With r²SCAN, we obtain for Sc3Ir4In (R-3m) a reflectance (450 nm) of 37 %, a reflectance (550 nm) of 49 %, a reflectance (633 nm) of 57 % and a reflectance (650 nm) of 58 %.
With r2SCAN+rVV10, we obtain for NaTl3In2Cl6 (C2/m) a mean electron mass of 0.44 electron masses.
Calculations on monolayer MoTe2/TaS2 with r2SCAN+rVV10 yield a unrelaxed work of separation of 0.350 J/m², a spacing of 3.456 Å, a work function of the contact of 6.090 eV and a change of vacuum level on adding the sheet of -0.982 eV.
Calculations on K2MgPu2Se6 (C2/m) with r2SCAN+rVV10 yield a band centre from the valence band top (filled shells, Se 4p) of -1.69 eV.
Calculations on MgZn2O3 (I-4m2) (-1% (110) biaxial strain) with GGA-PBEsol (remark: without LO-TO splitting) yield a top optical phonon of 579 cm⁻¹.
With r2SCAN+D4, we obtain for Ag3Zn4Al2 (C2/m) a density of states within about 0.4 eV of the Fermi level of 0.292 states/eV per atom.
Calculations on ordered GeSe0.5S0.5 (Pmc21) with r2SCAN+rVV10 yield a highest phonon frequency of 323 cm-1, a highest longitudinal phonon frequency at gamma of 323 cm-1, a mean phonon frequency of 157 cm-1, a Debye temperature of the mean phonon frequency of 302 K, a widest phonon gap of 32 cm-1 and a zero point energy of 29.3 meV/atom.
Calculations on K3NiO2 (P42/mnm) with PET-OMat-S (machine-learned potential) yield a volume of 22 Å³ per atom. In the lab, K3NiO2 (P41212) shows a volume of 21.34 Å³/atom (diffraction).
Calculations on Sr2CaBN3 (P4/mmm) with r²SCAN yield a rms displacement at 298 K (Sr, c) of 0.088 Å, a rms displacement at 298 K (Sr, perpendicular to c) of 0.086 Å, a rms displacement at 298 K (Ca, c) of 0.131 Å, a rms displacement at 298 K (Ca, perpendicular to c) of 0.107 Å, a rms displacement at 298 K (B, c) of 0.153 Å and a rms displacement at 298 K (B, perpendicular to c) of 0.082 Å.
With r2SCAN+U, we obtain for ZnCrRhO4 (Imma) a Neel temperature of 12 K, a mean field temperature of 52 K and a Curie Weiss temperature of -47 K.
With r2SCAN+rVV10, we obtain for PtPS4 (P-1) a nearest neighbours (P–S) of 2.03 Å and a nearest neighbours (Pt–S) of 2.28 Å.
Calculations on K2CuGa3Se6 (C2/c) with PBE+D3 yield a volume of 26 Å³ per atom. In experiments on K2CuGa3Se6 (C2/c), the volume is 26.18 Å³/atom (293 K, diffraction).
With r2SCAN+rVV10, we obtain for BaAu2GeSe3S (P1) (at T = 300 K) a median speed (heat carriers along the worst direction) of 0.82 km/s and a median lifetime (heat carriers along the worst direction) of 11 ps.
Calculations on n-type conduction in Cu2CdSiSe2S2 (Fmm2) with r2SCAN with spin–orbit coupling yield a Seebeck coefficient at 300 K (doping 1e+18 per cm³) of -274 μV/K, a Seebeck coefficient at 300 K (doping 1e+19 per cm³) of -108 μV/K and a Seebeck coefficient at 300 K (doping 1e+20 per cm³) of -31 μV/K.
Calculations on a (0 0 1)-oriented surface of LuCo2Ge2 (I4/mmm) (outermost layer a half layer of Lu, subsurface Ge) with r²SCAN yield a work function of 3.1 eV.
With r²SCAN, we obtain for W on diamond(110) an interface energy of 4.24 J/m².
Calculations on Mg2Cu2Ga (Immm) with r²SCAN yield a volume of 16 Å³ per atom.
With r²SCAN, we obtain for Al4GaN4As (I-4m2) (+3% uniaxial strain along [001], other dimensions held) (remark: doubtful) a reflectance at 589 nm of 6.966 %, a refractive index at 589 nm of 1.683 and an extinction coefficient at 589 nm of 0.193.
With r2SCAN with HSE06 band edges, we obtain for a Mg-on-Zn antisite defect in Mg2ZnN2 (I4/mmm) (equilibrated with the crystal's decomposition phases) (remark: further charges may be stable) a formation energy with Fermi level at valence band top (charge 0) of 1.39 eV.
With r2SCAN+rVV10, we obtain for BaS(100) [Fm-3m] on BiOF(001) [P4/nmm] a work of separation of 0.51 J/m², a shortest distance across of 2.61 Å and an interface dipole of -0.17 eV.
With r²SCAN, we obtain for Ca2YSe (P4/nmm) a density of 3.04 g/cm³, an energy above competing phases of 173 meV/atom, a cohesive energy of 3.69 eV/atom and a states at Fermi level of 0.75 per eV per atom.
Calculations on GdPd2O4 (I41/a) with r²SCAN yield a shear modulus of 61 GPa and a Young's modulus of 163 GPa.
Calculations on YMgInSn (Pmmm) with r²SCAN yield an interband ε2 (0.5 eV) of 44, an interband ε2 (0.75 eV) of 27, an interband ε2 (1 eV) of 25, an interband ε2 (1.25 eV) of 23, an interband ε2 (1.5 eV) of 33 and an interband ε2 (2 eV) of 21.
Calculations on Sc2VRh5B2 (P4/mbm) with GGA-PBEsol yield a density of states within about 0.4 eV of the Fermi level of 0.597 states/eV per atom, a spin polarisation near the Fermi level of 30.91 % and a largest spin moment on one atom of 0.733 μB.